First-principles data

## Al2CrS4 (aluminum chromium sulfide) (No. 74)
HSE06 results
theoretical band-gap energy: 0.6 eV

## palladium(IV) oxide (No. 58)
HSE06 results
theoretical band-gap energy: 1.4 eV

## strontium gallium tantalate (No. 12)
HSE06 results
theoretical band-gap energy: 5.7 eV

## Mg2Hg2OF6 (No. 227)
HSE06 results
theoretical band-gap energy: 2.9 eV

## CuRhIrS4 (Imma)
HSE06 results
theoretical band-gap energy: 0.0 eV

## K2CdPdF6 (Fm-3m)
HSE06 results
theoretical band-gap energy: 3.2 eV

## Sr3Cr2O8 (strontium chromium oxide) (No. 166)
HSE06 results
theoretical band-gap energy: 0.0 eV

## Na2TlAlO4 (sodium thallium aluminum oxide) (No. 82)
HSE06 results
theoretical band-gap energy: 3.0 eV

## intermetallic LiBi (No. 221)
LDA results
theoretical band-gap energy: 0.0 eV
measured: LiBi (α, L1_0, P4/mmm): band gap 0 eV (a metal, no gap)

## Ti2NbRhAl4 (Pmmm)
HSE06 results
theoretical band-gap energy: 0.0 eV

## BaMnWO6 (barium manganese tungsten oxide) (No. 149)
HSE06 results
theoretical band-gap energy: 3.7 eV

## tetragonal strontium magnesium tungstate
HSE06 results
theoretical band-gap energy: 4.5 eV
measured: optical gap 3.6 eV (at room temperature, from the onset of optical absorption)

## V4SnC2Se (No. 187)
HISS results
theoretical band-gap energy: 0.0 eV

## intermetallic Pt2PdIn4, (10-11)-oriented film, about 7 Å thick (on the ordered crystal's own axes), with Mg for the outermost In
WC results
theoretical band-gap energy: 0.0 eV

## HfTi3O8 (hafnium titanium oxide) (No. 89), on the lattice of HfZr3O8
DD-PBE0+SOC results
theoretical band-gap energy: 3.1 eV

## MnFeZn6 (P4/mmm)
r²SCAN results
theoretical band-gap energy: 0.0 eV

## Zr5GaGe3 (zirconium gallium germanide) (No. 193)
r²SCAN results
theoretical band-gap energy: 0.0 eV

## Cu2CdSiTe4 (No. 39)
LDA results
theoretical band-gap energy: 0.0 eV

## CuS (P4/nmm)
r²SCAN results
theoretical band-gap energy: 0.0 eV

## Ra2SrRhO6 (radium strontium rhodium oxide) (No. 225)
r²SCAN results
theoretical band-gap energy: 0.6 eV

## LaLuTa2N4O2 (No. 42)
GGA-PBEsol results
theoretical band-gap energy: 1.0 eV

## CuAmOTe (No. 129)
HSE06 results
theoretical band-gap energy: 0.3 eV

## barium metavanadate (No. 55), on the lattice of BaNb2O6
HISS results
theoretical band-gap energy: 3.5 eV

## Rb2PbSe2O8 (No. 166)
HSE06 results
theoretical band-gap energy: 5.2 eV

## intermetallic ScPt2Cd (No. 123), on the lattice of ScPt2Zn
rMS-RPBEl results
theoretical band-gap energy: 0.0 eV

## HfAl2F8 (hafnium aluminum fluoride) (No. 12), -2% biaxial strain in the (010) plane
DD-PBE0 results
theoretical band-gap energy: 5.7 eV

## Zn2SnSiAs4 (No. 82)
HSE06 results
theoretical band-gap energy: 1.4 eV

## beryllium aluminium oxide (No. 227)
HSE06 results
theoretical band-gap energy: 8.6 eV
measured: BeAl2O4 (Pnma): band gap 9.0 eV (single crystal, 300 K, estimate from VUV reflection and luminescence excitation spectra)

## Hf3ZrO2 (hafnium zirconium oxide) (No. 12)
r²SCAN+D3(BJ) results
theoretical band-gap energy: 0.0 eV

## GdB12H12 (No. 9)
HSE06 results
theoretical band-gap energy: 0.9 eV

## fluorite-type strontium difluoride
HSEsol results
theoretical band-gap energy: 9.1 eV

## chalcopyrite silver gallium disulfide (No. 122)
LDA results
theoretical band-gap energy: 0.8 eV
measured: band gap 2.7 eV